First-principles data

LuMoO4 in C2/c by Boltzmann equation in r²SCAN (remark: without scattering by spins) => κ_L,max/κ_L,min at room temperature (r2SCAN, BTE) 1.25, lowest directional κ_L at room temperature (r2SCAN, phonon BTE) 4.84 W/mK, average κ_L (r2SCAN, 300 K) 5.51 W/mK
a-In40O60, Pd_In, site-to-site average by DFT-HSE06 (remark: this method failed its lab check; a learned potential made the glass) => effective Hubbard U in charge state 0 0.27 eV, effective Hubbard U in charge state -1 1.29 eV
AgScP2O7 in P21/c by DFT-r2SCAN => m*_DOS (electrons) 0.64 m_e, conduction-band effective DOS at room temperature 1.3e+19 cm^-3, energy offset of the second conduction band from the first 0.63 eV, m_h* 28 m_e, m_dh* 22 m_e, N_V (300 K) 2.5e+21 cm^-3
NbAuLi in Cmme by HISS => mean atomic volume 17.0 A^3/atom
amorphous 63.7HfO2–26.4SiO2–9.9La2O3 (mol%) by r²SCAN+rVV10 (remark: a learned potential made the glass) => harmonic lattice specific heat C_V at 500 K 0.382 J/g·K, harmonic lattice specific heat C_V at 600 K 0.397 J/g·K
Ca4Ta2O9 in P21/c, at 600 K by DFT-r2SCAN => a-axis lattice thermal conductivity of a single 100 nm grain 1.5 W/mK, lattice thermal conductivity along the b axis within a single 100 nm grain 1.7 W/mK, lattice thermal conductivity along the c axis within a single 100 nm grain 1.5 W/mK
RhVOF4 in P21/c by r²SCAN+U (remark: the magnetic order is undecided) => highest magnetic moment on any atom 1.54 μ_B, saturation magnetization 0.28 T, abs((N_↑ − N_↓)/(N_↑ + N_↓)) at E_F 1 %, lowest energy among non-FM spin configurations, referenced to FM 0.0 meV per magnetic atom
MnPuCl6 in C2/m by r²SCAN+U+rVV10 => effective mass of electrons 6.50 m_e
Al2SnTe in I-42d by DFT-r2SCAN => mean atomic volume 30.3 A^3/atom
CuCo4GaS8 in F-43m, p-type carriers by r²SCAN+SOC (remark: The undoped crystal's own electrons and holes change the coefficient by 10 μV/K or more up to 10¹⁸ per cm³ at 600 K and up to 10²⁰ at 900 K, and the second set's often at heavier doping and lower temperature too. Those values, of which some even have their sign reversed, hang on the gap, and on giving electrons and holes the same relaxation time. r2SCAN usually makes a gap too narrow. HSE06 gives these bands a gap of 1.56 eV) => thermopower at 900 K for a doping level of 1e+18 cm⁻³ -368 uV/K, thermopower at 900 K for a doping level of 1e+19 cm⁻³ -94 uV/K, thermopower at 900 K for a doping level of 1e+20 cm⁻³ 442 uV/K, thermopower at 900 K for a doping level of 1e+21 cm⁻³ 271 uV/K
YOF in Pnma by DFT-r2SCAN => calculated energy band gap 6.01 eV; vs measured: YOF (R-3m): band gap 7.2 eV (powder)
TlPbMnCl5 in C2/c by DFT-HSE06 => largest sphere-integrated Mn moment magnitude 4.35 μ_B
CuCN in P6mm, -1.2% isotropic strain within the (11-20) plane by DFT-r2SCAN => out-of-plane strain ε_⊥ for the (11-20) orientation 0.617 %
Sc3Cu3GeSi2 in P-62m by DFT-r2SCAN => electron–phonon mass-enhancement parameter λ 0.12, partial λ of the lowest three phonon branches relative to λ_tot 20 %, T_c 0.00 K, superconducting critical temperature T_c (anisotropic calculation) 0.00 K, phonon-enhanced Sommerfeld coefficient 3.9 mJ/(K² mol of formula units), density of states at the Fermi level for both spins 0.16 per eV per atom
Ti2AuNiCu2In2 in P-4m2 by DFT-r2SCAN => E_f -0.27 eV atom⁻¹
corundum-type Yb2S3 by DFT-r2SCAN => R(450 nm) 14 %, R(550 nm) 12 %, R(633 nm) 10 %, R(650 nm) 10 %
Ta2NiAs in P21/m by DFT-r2SCAN (remark: with spin-orbit coupling) => ΔE vs. competing phases 32 meV atom⁻¹
ordered Cd0.8Zn0.2Te in R3m by MPB, on r²SCAN with the gap of HSE06 => minimum pitch between two waveguides at 1550 nm 1410 nm
amorphous 67.8SiO2–11.1B2O3–21.1GeO2 (mol%) by r²SCAN with HSE06's shift (remark: a learned potential made the glass) => calculated Tauc band gap 6.208 eV, real part of the refractive index at 633 nm 1.492
ZnBr3 in C2, constrained to the CdBr3 lattice by PET-OMAD-S (machine-learned potential) => lowest optical phonon frequency at Γ (imaginary shown as negative) 24.97 cm-1
Ti15Mn8Co8Ga in F-43m, double counting: fixed, bands: pbesol, kelvin: 600 by PBEsol+DMFT at 600 K with a fixed double counting => magnetic-ion share of the DMFT DOS at the gap edge where that share is smaller (0 if gapless or if a wide band sets the gap) 0.00 %
Sc2GeSe in R-3m by HISS => lowest optical phonon frequency at Γ (imaginary shown as negative) 139.7 cm-1
zinc blende BeS in F-43m, r2SCAN-optimized structure by QSGW with the vertex => calculated direct band gap 7.59 eV
Sc2C in Cmcm by DFT-r2SCAN => normalized volume derivative of the magnetic moment, (V/M)(dM/dV) 0.30, B 71.5 GPa